Computed values

Ca2ScPt3Ge4 in P-4m2 was studied in r²SCAN, where its unsigned quadrupole coupling constant (QCC) of Sc equals 4.85 MHz and its max. NQR freq. (Sc) equals 1.04 MHz.
Within r²SCAN, the (100) surface of Sr2VO4Cl in Pbcm (ending in Cl over Sr) is found to have an outward relaxation of surface Cl atoms relative to the slab center of -0.21 Å.
Within r2SCAN+U and HSE06, V(BF4)F in C2/c is found to have a centre of the most intense infrared absorption band of 1045 cm^-1, an infrared intensity IIR of the strongest IR-active phonon of 752 km/mol, a combined IR intensity of all vibrational modes of 2813 km/mol and a wavenumber of the highest-lying longitudinal polar phonon of 1153 cm^-1.
Within r²SCAN, BaLaAgO₃ in P2₁/m (evaluated at temperature T = 300 K) is found to have a phonon frequency at 50% of cumulative κ_lat (grain size 100 nm) of 58 cm^-1 and a phonon frequency at 90% of cumulative κ_lat (grain size 100 nm) of 162 cm^-1.
TbRuAsO in P4/nmm was studied in r²SCAN, where its Vzz at the Ru nucleus equals 4.78 ×10²¹ V/m², its EFG asymmetry (Ru) equals 0.00, its unsigned quadrupole coupling constant (QCC) of Ru equals 53.2 MHz, its max. NQR freq. (Ru) equals 16.0 MHz, its Vzz at the As nucleus equals -6.40 ×10²¹ V/m² and its EFG asymmetry (As) equals 0.00.
A C dopant on a N site in orthorhombic calcium silicon nitride (Wyckoff site 8c, atomic coordinates 0.15, 0.72, 0.04) was studied in r2SCAN with HSE06 band edges, where its photoluminescence linewidth at room temperature for recombination of a conduction-band electron with the defect in charge state 0 equals 0.63 eV.
An In self-interstitial in indium fluoride in R3̄c (in the growth regime where the defect forms most readily) was studied in r2SCAN with HSE06 band edges (remark: further charges may be stable), where its formation energy at the VBM for charge state +3 equals -12.79 eV, its formation energy at the VBM for charge state +2 equals -8.64 eV and its formation energy at the VBM for charge state +1 equals -4.20 eV.
Nb4W3Rh in Pmmm was studied in r²SCAN, where its hyperbolic window width equals 0.00 eV and its mean interband ε″ (800–2500 nm) equals 62.
Within r²SCAN, Cm₆HfO₁₂ in R3̄ is found to have a size of the spin moment μS per curium atom with spin-orbit interaction included of 5.91 μB and a spin contribution to the total magnetic moment with SOC of 38.94 μB per formula unit.
Within r2SCAN+rVV10+SOC, delafossite PtCoO₂ (applied [11̄00]–[0001] shear of +1.12%) is found to have a density of states within about 0.2 eV of the Fermi energy of 0.114 states/eV per atom.
Within HSE, a C dopant on an O site in Y₃ONS₂ in C2/m (remark: further charges may be stable) is found to have a (4+/3+) thermodynamic transition level above the valence band edge of 1.18 eV, a (4+/3+) thermodynamic transition level below the conduction band edge of 2.05 eV, a (3+/−) thermodynamic transition level above the valence band edge of 2.10 eV, a (3+/−) thermodynamic transition level below the conduction band edge of 1.14 eV, a (−/2−) thermodynamic transition level above the valence band edge of 2.63 eV and a (−/2−) thermodynamic transition level below the conduction band edge of 0.61 eV.
Sr₆Sn₂N in P3̄m1 was studied in r²SCAN, where its elastic modulus c11 equals 71.2 GPa, its elastic modulus c12 equals 13.4 GPa, its elastic modulus c13 equals 11.8 GPa, its elastic modulus c33 equals 62.1 GPa, its elastic modulus c44 equals 12.6 GPa and its elastic modulus c14 equals 0.9 GPa.
Within DFT-LDA, Mn2CrIr2CuGa2 in P-4m2 (remark: doubtful) is found to have a magnetization M of 0.60 μB/atom.
spinel CdIn2O4 in Fd-3m (+1% uniaxial strain along [001], other dimensions held) was studied in r2SCAN+D4, where its energy difference ΔE with respect to the unstrained lattice equals 0.815 meV/atom and its σ_uniaxial (tensile > 0) equals 1.886 GPa.
Within r²SCAN, HfZrCo₂Zn in Imm2 is found to have a DOS at EF with SOC of 0.53 per eV per atom and an E_coh (SOC) of 4.75 eV per atom.
TiTa₆Mo₂ in C2/m was studied in r²SCAN, where its Vzz at the Ti nucleus equals 1.65 ×10²¹ V/m², its EFG asymmetry (Ti) equals 0.64, its unsigned quadrupole coupling constant (QCC) of Ti equals 9.85 MHz, its max. NQR freq. (Ti) equals 2.02 MHz, its Vzz at the Mo nucleus equals -2.60 ×10²¹ V/m² and its EFG asymmetry (Mo) equals 0.25.
Within DFT-LDA, an Ag dopant on a Ca site in a sheet of CaMgSbI (1 in every 8 substituted) (remark: doubtful) is found to have a work function of 6.11 eV.
R-3m Y2C(0001) on P42/mnm ZnF2(100) was studied in r2SCAN+rVV10 (remark: this method failed a lab check: work of separation), where its ideal work of separation (W_sep) equals 2.91 J/m2.
Within r2SCANh, In₃Ga₃PAs₅ in R3 is found to have a strong-absorption edge at α = 10 × 10⁴ cm⁻¹ of 2.420 eV, a reflectance at 589 nm of 31.91 %, an optical constant n at 589 nm of 3.577, an extinction coefficient at 589 nm of 0.254, an optical constant n at 193 nm of 1.658 and an extinction coefficient at 193 nm of 2.848.
MnRhBi3 in Cmmm was studied in r2SCAN+rVV10, where its elastic modulus c11 equals 114 GPa, its elastic modulus c12 equals 31.6 GPa, its elastic modulus c13 equals 57.9 GPa, its elastic modulus c22 equals 50.7 GPa, its elastic modulus c23 equals 20.6 GPa and its elastic modulus c33 equals 83.6 GPa.
Within TM, gray tin (tin) (biaxially strained by +2.4% in the (001) plane) is found to have an atomic volume of 35.2 Å³/atom. Measurements on unstrained Sn (Fd-3m) find a volume of 34.19 Å³/atom (diffraction).
C₇H₉Cl₄Hg₂NO in P1̄ was studied in r2SCAN+rVV10, where its atomic volume equals 13.3 Å³/atom. When it is measured, the volume is 13.79 Å³/atom (150 K, diffraction).
Within HSE, Co₂PtS₄ in Fd3̄m is found to have a theoretical fundamental gap including spin–orbit effects of 0.00 eV.
Within r²SCAN, LaCo₂As₂ in I4/mmm is found to have a maximum ρλ over the transport axes of 17.4 ×10⁻¹⁶ Ω m² and a degree of spin polarization of the current of 39 %.